Simulation summary

DFT (PBEsol) run on AlBNAs (R3m), at 4 GPa finished: average volume per atom = 12 Å3/atom
DFT (r2SCAN) run on CdZnF4 (I41/amd) finished: average volume per atom = 12 Å3/atom
DFT (r2SCAN) run on monoclinic Cs2 Nb1 O6 Sb1 (P2_1/m, monoclinic) finished: average volume per atom = 20 Å3/atom
PET-OMAD-S (machine-learned potential) run on tetragonal B1 Ge2 Sc2 (I4/mmm, tetragonal) finished: average volume per atom = 18 Å3/atom
DFT (r2SCAN) run on cubic Cu3 Ga4 La1 O12 (Im-3, cubic) finished: average volume per atom = 10 Å3/atom
DFT (r2SCAN) run on AcBi2O4Br (P4/mmm) finished: average volume per atom = 19 Å3/atom
DFT (LDA) run on hexagonal Al2 Ca3 Mg3 Pd1 (P-62m, hexagonal) finished: average volume per atom = 23 Å3/atom
DFT (PBE) run on ferropseudobrookite (FeTi2O5) finished: average volume per atom = 12 Å3/atom; vs measured: volume 11.62 Å³/atom (diffraction)
MACE-MPA-0 (machine-learned potential) run on cubic BAs (F-43m), +2.4% uniaxial strain along [001] finished: average volume per atom = 14 Å3/atom; vs measured: unstrained BAs (F-43m): volume 13.63 Å³/atom (diffraction)
DFT (r2SCAN) run on monoclinic N1 O1 Se2 Tb3 (C2/m, monoclinic) finished: average volume per atom = 21 Å3/atom
DFT (r2SCAN) run on orthorhombic Au1 La1 O2 (Pnnm, orthorhombic) finished: average volume per atom = 17 Å3/atom
r²SCAN+U run on tetragonal Cr1 F6 K1 Li2 (P4mm, tetragonal) finished: average volume per atom = 13 Å3/atom
PET-OMAD-S (machine-learned potential) run on rhombohedral Na1 S2 Y1 (R-3m, rhombohedral), pressurized to 2 GPa finished: average volume per atom = 21 Å3/atom; vs measured: Na1 S2 Y1 (R-3m) at ambient pressure: volume 22.49 Å³/atom (302 K, diffraction)
DFT (PBE) run on Hf3Ir2Si3 (Cmcm) finished: average volume per atom = 16 Å3/atom
DFT (r2SCAN) run on cubic Au1 Li3 Te2 (Pn-3m, cubic) finished: average volume per atom = 23 Å3/atom
DFT (r2SCAN) run on vacancy-ordered double perovskite Rb2TeBr6 finished: average volume per atom = 36 Å3/atom
r²SCAN+rVV10 run on tetragonal Cs2 F2 O2 Zr1 (I4/mmm, tetragonal) finished: average volume per atom = 19 Å3/atom
HSE06+D3 run on trigonal Br1 Cl1 (P3_1, trigonal) finished: average volume per atom = 30 Å3/atom
DFT (r2SCAN) run on Nb6IrPt (Pm-3) finished: average volume per atom = 17 Å3/atom
rev-vdW-DF2 run on TiAsTe (Immm) finished: average volume per atom = 20 Å3/atom; vs measured: volume 20.00 Å³/atom (153 K, diffraction)
PET-OMAD-S (machine-learned potential) run on rhombohedral Hg1 Mg1 S2 (R3m, rhombohedral) finished: average volume per atom = 24 Å3/atom
DFT (r2SCAN) run on Ta3RhC2 (P63/mmc) finished: average volume per atom = 13 Å3/atom
r²SCAN+rVV10 run on K3Be2P2F (I4/mmm) finished: average volume per atom = 20 Å3/atom
optB86b-vdW run on 2H-TaS2 finished: average volume per atom = 19 Å3/atom; vs measured: volume 19.18 Å³/atom (diffraction)